Simulation summary

crystal & symmetry & case & functional & result & measured \\
\hline
KAuTe & P6$_3$/mmc & - & r2SCAN+rVV10, harmonic & entropy of lattice vibrations at 298 K at the r2SCAN level 146.1 J/(mol K); lowest phonon frequency at cell-doubling wave vectors from r2SCAN (negative values denote imaginary modes) 23 cm⁻¹; highest optical phonon frequency at the Gamma point calculated with r2SCAN without LO/TO splitting 140 cm⁻¹; average phonon frequency (r2SCAN) 92 cm⁻¹; ZPVE (r²SCAN) 17.0 meV atom⁻¹; r2SCAN first phonon gap ω$_{top}$/ω$_{bottom}$ (no gap = 1) 1.13 & - \\
CdS & Cmc2$_1$ & - & GGA-PBEsol & linear CTE α$_{avg}$ (300 K) 2.970 ×10⁻⁶ K⁻¹; Grüneisen constant γ at 300 K 0.354; isobaric heat capacity at 300 K 46.32 J/(mol K); entropy at 298.15 K 73.02 J/(mol K) & CdS (P63mc): Grüneisen parameter = 0.49 (298 K); CdS (hexagonal, P63mc): linear thermal expansion coefficient = 4 10⁻⁶/K (300 K); CdS (wurtzite, P63mc): heat capacity = 48.6 J/(mol K) (single crystal, 298 K), standard entropy = 71 J/(mol K) (298 K) \\
Y$_3$ScO$_6$ & R$\bar{3}$ & - & PBEsol, harmonic & upper bound over lower bound of the lowest phononic bandgap from DFT-PBEsol (taken as 1 without a gap) 1; harmonic ZPVE at the GGA-PBEsol level 61.4 meV atom⁻¹; S$_{vib}$ (298 K, PBEsol) 191 J/(mol K); PBEsol harmonic phonon heat capacity C$_V$ at 298 K 199 J/(mol K) & - \\
matlockite-type SrFCl & - & - & PET-OMAD-S (machine-learned potential) & entropy at 298.15 K 96.57 J/(mol K) & - \\
CaBeC & Pnma & - & r2SCAN, harmonic & r2SCAN first phonon gap ω$_{top}$/ω$_{bottom}$ (no gap = 1) 1; ZPVE (r²SCAN) 78.7 meV atom⁻¹; entropy of lattice vibrations at 298 K at the r2SCAN level 47.4 J/(mol K) & - \\
B20 NiSi & P213 & - & PBEsol, quasi-harmonic to first order, at constant pressure & isobaric heat capacity C$_p$ at 300 K (PBEsol) 46.2 J/(mol K) & NiSi (Pnma): heat capacity = 10.9 cal/(mol K) (293 K) \\
ThOS & P4/nmm & temperature: 300 & self-consistent phonons (a learned potential corrected by PBEsol, on DFT's structure as the potential relaxed it when warm) & SCPH phonon entropy at 300 K using a machine-learned potential corrected to PBEsol 78.6 J/(mol K); T$_{min}$ for dynamical stability (SCPH, PBEsol-corrected MLIP) 0.0 K & standard entropy = 76.34 J/(mol K) (PbFCl type, 298.15 K, integrated measured heat capacity) \\
K$_4$OBr$_2$ & C2/m & - & PET-MAD, quasi-harmonic to first order, at constant pressure, on a structure that the potential relaxed and DFT didn't & C$_p$ at 300 K (MLIP) 177.8 J/(mol K) & - \\
CsKSrWO$_5$ & P4/nmm & - & PBEsol, quasi-harmonic to first order, at constant pressure, with the electrons' part, if any & isobaric heat capacity C$_p$ at 300 K (PBEsol) 190.8 J/(mol K) & - \\
δ′-LiAl$_3$ & Pm$\bar{3}$m & - & PET-OMAD-S (machine-learned potential) & linear CTE α$_{avg}$ (300 K) 15.00 ×10⁻⁶ K⁻¹; Grüneisen constant γ at 300 K 1.163; isobaric heat capacity at 300 K 90.28 J/(mol K); entropy at 298.15 K 97.16 J/(mol K) & - \\
Be & P6$_3$/mmc & - & PET-OMAD-S (machine-learned potential) & entropy at 298.15 K 8.976 J/(mol K) & standard entropy = 9.5 J/(mol K) (298.15 K) \\
CsK4Br5 & Immm & temperature: 300 & PET-OMAD, anharmonic (SCPH), at 300 K (on a structure that the potential relaxed and DFT didn't) & SCPH atomic volume at 300 K using a machine learning interatomic potential 39.05 Å3/atom; SCPH vibrational entropy S$_{vib}$ at 300 K (MLIP) 516 J/(mol K) & - \\
ThIrSn & P$\bar{6}$2m & element: Sn & PBEsol, harmonic & upper bound over lower bound of the lowest phononic bandgap from DFT-PBEsol (taken as 1 without a gap) 1; harmonic ZPVE at the GGA-PBEsol level 20.8 meV atom⁻¹; S$_{vib}$ (298 K, PBEsol) 127.2 J/(mol K); normalized first moment of the Sn partial phonon DOS (PBEsol) 143 cm⁻¹; PBEsol average force constant of tin 153 N/m; PBEsol rms displacement of Sn along one axis at 0 K 0.0334 Å & - \\
4H-ZnS & - & - & GGA-PBEsol & entropy at 298.15 K 58.88 J/(mol K) & ZnS (F-43m): standard entropy = 57.7 J/(mol K) (298 K, more stable of two crystalline forms) \\
CaZnNF & R-3m & element: Zn & r2SCAN, harmonic & r2SCAN first phonon gap ω$_{top}$/ω$_{bottom}$ (no gap = 1) 1; ZPVE (r²SCAN) 51.3 meV atom⁻¹; entropy of lattice vibrations at 298 K at the r2SCAN level 91.6 J/(mol K); constant-volume heat capacity at 298 K (r2SCAN, harmonic approximation) 84.8 J/(mol K); centroid of the Zn-projected phonon DOS calculated with r2SCAN 168 cm⁻¹; RMS displacement of Zn along one axis at 298 K (r2SCAN) 0.083 Å & - \\
ordered Ga$_{0.5}$Al$_{0.5}$N & R$\bar{3}$m & - & PET-OMAD-S (machine-learned potential) & softest optical mode frequency at q = 0 (negative if unstable) 197.7 cm⁻¹; linear CTE α$_{avg}$ (300 K) 8.183 ×10⁻⁶ K⁻¹; linear thermal expansion coefficient perpendicular to the c axis at 300 K 9.222 ×10⁻⁶ K⁻¹; linear thermal expansivity along c at 300 K 6.103 ×10⁻⁶ K⁻¹; Grüneisen constant γ at 300 K 1.810; isobaric heat capacity at 300 K 37.02 J/(mol K) & - \\
ordered In$_{0.25}$Al$_{0.75}$P & P$\bar{4}$m2 & - & PET-OMAD-S (machine-learned potential) & softest optical mode frequency at q = 0 (negative if unstable) 69.12 cm⁻¹; linear CTE α$_{avg}$ (300 K) 3.220 ×10⁻⁶ K⁻¹; Grüneisen constant γ at 300 K 0.460; isobaric heat capacity at 300 K 42.56 J/(mol K); entropy at 298.15 K 48.74 J/(mol K) & - \\
CaSi$_5$P$_5$F$_2$ & R3m & - & a learned potential, harmonic, on a structure that the potential relaxed and DFT didn't & upper-to-lower edge frequency ratio of the lowest phonon band gap (machine-learning potential, 1 if no gap) 1.09; ZPE (MLIP) 58.5 meV atom⁻¹; vibrational contribution to the entropy at T = 298 K (ML potential) 273 J/(mol K) & - \\
AlB2-type NbB2 & P6/mmm & - & GGA-PBEsol & entropy at 298.15 K 39.03 J/(mol K) & standard entropy = 37.7 J/(mol K) (298 K) \\
wurtzite AlN & P6$_3$mc & - & DFT-LDA & linear CTE α$_{avg}$ (300 K) 2.738 ×10⁻⁶ K⁻¹; Grüneisen constant γ at 300 K 0.713; isobaric heat capacity at 300 K 30.08 J/(mol K); entropy at 298.15 K 20.26 J/(mol K) & linear thermal expansion coefficient = 2.56 10⁻⁶/K (295 K, compiled room-temperature measurements), heat capacity = 30.4 J/(mol K) (ceramic, 98-99.8% purity), standard entropy = 20.17 J/(mol K) (298.15 K) \\
ordered AlP$_{0.5}$As$_{0.5}$ & P$\bar{4}$m2 & - & PET-OMAD-S (machine-learned potential) & softest optical mode frequency at q = 0 (negative if unstable) 78.89 cm⁻¹; linear CTE α$_{avg}$ (300 K) 3.615 ×10⁻⁶ K⁻¹; Grüneisen constant γ at 300 K 0.493; isobaric heat capacity at 300 K 43.00 J/(mol K); entropy at 298.15 K 49.76 J/(mol K) & - \\
Hf$_3$Ge$_2$ & P4/mbm & element: Ge & a learned potential, harmonic, at constant volume, on a structure that the potential relaxed and DFT didn't & harmonic heat capacity at 298 K by a learned potential 119.0 J/(mol K) & - \\
HfZr$_3$Ni$_4$Sn$_4$ & P$\bar{4}$3m & - & GGA-PBEsol & linear CTE α$_{avg}$ (300 K) 8.021 ×10⁻⁶ K⁻¹; Grüneisen constant γ at 300 K 1.563; isobaric heat capacity at 300 K 284.4 J/(mol K); entropy at 298.15 K 377.8 J/(mol K) & - \\
BeCO$_3$ & Ama2 & - & r2SCAN, harmonic & r2SCAN first phonon gap ω$_{top}$/ω$_{bottom}$ (no gap = 1) 1.03; ZPVE (r²SCAN) 128.4 meV atom⁻¹; entropy of lattice vibrations at 298 K at the r2SCAN level 57.0 J/(mol K) & - \\
Li$_4$HgP$_2$ & R3m & - & a learned potential, quasi-harmonic to first order, at constant pressure, on a structure that the potential relaxed and DFT didn't & C$_p$ at 300 K (MLIP) 158.2 J/(mol K) & - \\
elpasolite-type K$_2$LiFeF$_6$ & - & - & r2SCAN+U, quasi-harmonic to first order, at constant pressure, with the electrons' part, if any & constant-pressure heat capacity C$_p$ at 300 K calculated with r2SCAN+U 230 J/(mol K) & - \\
MgPuO$_4$ & Cmmm & - & harmonic phonons (r2SCAN, with PBE+U's Born charges) & entropy of lattice vibrations at 298 K at the r2SCAN level 120.0 J/(mol K); lowest phonon frequency at cell-doubling wave vectors from r2SCAN (negative values denote imaginary modes) 54 cm⁻¹; highest optical phonon frequency at the Gamma point calculated with r2SCAN without LO/TO splitting 711 cm⁻¹; average phonon frequency (r2SCAN) 337 cm⁻¹; ZPVE (r²SCAN) 62.6 meV atom⁻¹; frequency of the leading phonon instability in r²SCAN (negative, 0 if no mode is unstable) 0 cm⁻¹ & - \\
InBN$_2$ & P$\bar{4}$m2 & - & PET-OMAD-S (machine-learned potential) & linear CTE α$_{avg}$ (300 K) 5.521 ×10⁻⁶ K⁻¹; Grüneisen constant γ at 300 K 1.306; isobaric heat capacity at 300 K 64.72 J/(mol K); entropy at 298.15 K 54.76 J/(mol K) & - \\
ZrO$_2$ & Pnma & temperature: 300 & self-consistent phonons (a learned potential corrected by PBEsol, on DFT's structure as the potential relaxed it when warm) & SCPH phonon entropy at 300 K using a machine-learned potential corrected to PBEsol 51.0 J/(mol K); T$_{min}$ for dynamical stability (SCPH, PBEsol-corrected MLIP) 0.0 K & ZrO2 (baddeleyite, P21/c): standard entropy = 50.4 J/(mol K) \\
D022 NbAl3 & I4/mmm & - & PET-OMAD-S (machine-learned potential) & linear CTE α$_{avg}$ (300 K) 13.73 ×10⁻⁶ K⁻¹; Grüneisen constant γ at 300 K 2.013; isobaric heat capacity at 300 K 90.48 J/(mol K); entropy at 298.15 K 94.28 J/(mol K) & - \\
Pb2OF2 & P42/nmc & - & self-consistent phonons (a learned potential corrected by r2SCAN, on DFT's structure as the potential relaxed it when warm) & onset temperature of phonon stability (SCPH, ML potential corrected to r²SCAN) 0.0 K; static ω of the softest cell-doubling phonon (T = 300 K, SCPH, r²SCAN-corrected ML potential) 24 cm⁻¹; static frequency of the lowest Γ-point optical phonon at 300 K from SCPH with an r2SCAN-corrected potential 27 cm⁻¹; static frequency of the softest supercell mode at 300 K from SCPH with an r2SCAN-corrected MLIP 24 cm⁻¹; lattice vibrational entropy at T = 300 K (SCPH, ML force field corrected to r2SCAN) 177.5 J/(mol K); vibrational free energy at 300 K from SCPH with an r2SCAN-corrected potential -26.8 meV atom⁻¹ & - \\
Na$_5$LiB$_2$P$_4$ & P$\bar{1}$ & - & a learned potential, harmonic, on a structure that the potential relaxed and DFT didn't & upper-to-lower edge frequency ratio of the lowest phonon band gap (machine-learning potential, 1 if no gap) 1.08; ZPE (MLIP) 47.5 meV atom⁻¹; vibrational contribution to the entropy at T = 298 K (ML potential) 348 J/(mol K) & - \\